Calculated properties

crystal; symmetry; system; theory; remark; result; lab value
ordered CuTe0.5Se0.5; R3m, #160; -; r2SCAN; -; "Drude plasma energy ħΩ_p 5.24 eV; square root of the mean-square Fermi velocity 5.42 ×10⁵ m/s; ρλ 10.1 ×10⁻¹⁶ Ω m²; ωp,min 4.82 eV; largest principal plasma frequency 5.44 eV; ρ0λ along the best axis 9.42 ×10⁻¹⁶ Ω m²"; -
CuPdCoZr2; P21/m, #11; -; r2SCAN; -; bulk resistivity times mean free path along the axis where the product is largest 30.5 ×10⁻¹⁶ Ω m²; -
CaPdAlGe; R3m; -; vdW-DF3-opt1; -; density of states within about 0.4 eV of the Fermi energy 0.465 states/eV per atom; -
Sc4SbN2S; P-6m2, #187; -; r2SCAN; -; density of states at the Fermi level 0.54 per eV per atom; -
BiMgSr2Sb; Cmc21, #36; -; r2SCAN+rVV10; -; "Vzz(Mg) -0.88 ×10²¹ V/m²; asymmetry parameter of the electric field gradient at Mg 0.86; absolute value of the nuclear quadrupole coupling constant of magnesium 4.26 MHz; highest NQR transition frequency for Mg 1.15 MHz; Vzz(Bi) -22.6 ×10²¹ V/m²; asymmetry parameter of the electric field gradient at Bi 0.95"; -
L12 Ni3Mn; -; +0.8% biaxial strain in the (001) plane; MACE-MPA-0 (machine-learned potential); -; mean atomic volume 11.5 Å³ per atom; unstrained Ni3Mn (Pm-3m): volume 11.60 Å³/atom (diffraction)
chalcopyrite CuBS2; -; fluorine-for-sulfur substitution (F(S)); r2SCAN with HSE06 band edges; -; "ZPL for capture of a valence-band hole (initial charge state 0) 1.74 eV; Franck–Condon shift for hole capture at charge 0 0.33 eV; ⟨ħω⟩ (h⁺ capture, initial q = 0) 52 meV; lower limit on the Huang–Rhys factor for hole capture by a center of charge 0 6.5; classical hole capture barrier from the configuration coordinate diagram (initial charge 0) 1.47 eV; peak photon energy emitted if hole capture by the 0 charge state is radiative 1.41 eV"; -
C14H12Cl2N2O2Os; C2/c, #15; -; r2SCAN+rVV10; -; "N 2p orbital occupancy per atom 3.4; centre of gravity of the occupied N 2p states with respect to the top of the valence band -5.31 eV; H 1s orbital occupancy per atom 0.7; centre of gravity of the occupied H 1s states with respect to the top of the valence band -5.56 eV; Os 5d orbital occupancy per atom 6.5; centre of gravity of the occupied Os 5d states with respect to the top of the valence band -2.73 eV"; -
film of LaSb5O12(10-14) (R-3m) on MgTiO3(10-14) (R-3); -; -; r2SCAN+rVV10; -; "work of separation per unit area 0.97 J/m^2; minimum interfacial distance 1.93 angstrom; interfacial dipole 0.20 eV"; -
CrFe3Rh12; P4/mmm; -; r2SCAN; -; magnetic moment 0.68 μB/atom; -
Zn2MgSeTe2; Imm2, #44; -; PBEsol; -; calculated band gap Eg 1.17 eV; -
Sn2In2S5; C2/m, #12; -; r2SCAN+rVV10; -; C46 1.0 GPa; -
spinel Ni2GeO4; -; +2% biaxial strain in the (001) plane; rigid-ion Morse (force field); -; lowest ω_opt(Γ) (< 0 if imaginary) 133.7 1/cm; -
La3B2C2N2; C2/m, #12; -; HSE06; -; density of states within about 0.2 eV of the Fermi energy 0.175 states/eV per atom; -
Sc6Ni2Pd; Immm; -; r2SCAN; -; "particle elongation (Gibbs–Wulff construction) 1.01; equilibrium morphology flatness 1.035; Wulff area ratio A_{hkl}/A_total for the dominant form 25 %; surface energy weighted by Wulff facet area fractions 1.38 J/m^2; E_f of a 5 nm nanoparticle -0.218 eV atom⁻¹; sphericity (Wulff construction) 0.96"; -
SnCa6O8; Fm-3m, #225; -; r2SCAN; -; energy separation between the two highest valence bands 0.00 eV; -
Sr2YBiO6; Pn-3; -; r2SCAN; -; "Vzz(Y) -0.69 ×10²¹ V/m²; asymmetry parameter of the electric field gradient at Y 0.00; Vzz(Bi) -0.66 ×10²¹ V/m²; asymmetry parameter of the electric field gradient at Bi 0.00; absolute value of the nuclear quadrupole coupling constant of bismuth 6.69 MHz; highest NQR transition frequency for Bi 1.12 MHz"; -
NiTl2I2Cl2; Fmmm, #69; -; r2SCAN+U+rVV10; -; "energy above the hull (EAH) 174 meV/atom; density 5.65 g/cc; ΔEf with SOC -0.631 eV atom⁻¹"; -
CuYKBr6; C2, #5; -; HSE06; -; maximum magnitude of the atomic-sphere moment μ(Cu) 0.59 Bohr magnetons; -
AgLaTe2; Amm2, #38; -; r2SCAN+rVV10; -; "mh* (∥ c) 0.22 m_0; hole effective mass along a 1.2 m_0; hole effective mass along the b axis 2.9 m_0"; -
Bi7AgO8Cl8(001) surface; P4mm, #99; -; r2SCAN+rVV10; -; surface energy 0.22 J/m^2; -
Al0.7Mg0.3O1.35 on a GaN substrate; -; -; dielectric-dependent PBE0; a learned potential made the glass; calculated insulator band gap 6.955 eV; -
InHgMoF6; P312, #149; on the lattice of MoZnInF6; mBEEF; -; magnetic moment 0.33 μB/atom; -
Zn0.875Cd0.125GeAs2; I-42d, #122; random solid solution; r2SCAN+rVV10; -; mean atomic volume 22.6 Å³ per atom; -
post-perovskite ZnNaF3; -; -; r2SCAN; -; "√⟨u²⟩ per Cartesian component for Na at 0 K 0.068 angstrom; √⟨u²⟩ per Cartesian component for Zn at 0 K 0.043 angstrom; √⟨u²⟩ per Cartesian component for F at 0 K 0.062 angstrom"; -
SnLaTe; I4/mmm, #139; -; r2SCAN+rVV10; -; DOS at EF with SOC 0.60 per eV per atom; -
HfZrNi4Cu6; Immm; -; HSE06; -; mean atomic volume 13.3 Å³ per atom; -
HoY3; P63/mmc; -; r2SCAN; -; "modulus of rigidity (G) 29 GPa; elastic modulus 70 GPa"; -
hexagonal Sc3In; P63/mmc; -; AM05; -; mean atomic volume 22.4 Å³ per atom; volume 23.13 Å³/atom (diffraction)
Sr2Cr3As2O2; I4/mmm; -; r2SCAN; -; "Cr 3d orbital occupancy per atom 4.8; centre of gravity of the occupied Cr 3d states with respect to the Fermi energy -2.01 eV; As 4s orbital occupancy per atom 1.7; centre of gravity of the occupied As 4s states with respect to the Fermi energy -11.13 eV; As 4p orbital occupancy per atom 4.2; centre of gravity of the occupied As 4p states with respect to the Fermi energy -3.11 eV"; -
B2 YIr; Pm-3m; -; LAK; in its own antiferromagnetic order; magnetic moment 0.00 μB/atom; -
TlK5Br6; C2/m, #12; -; r2SCAN+rVV10; -; "energy above the hull (EAH) 5 meV/atom; cohesive energy (E_coh) 3.12 eV atom⁻¹; density 3.46 g/cc; ΔEf with SOC -1.787 eV atom⁻¹"; -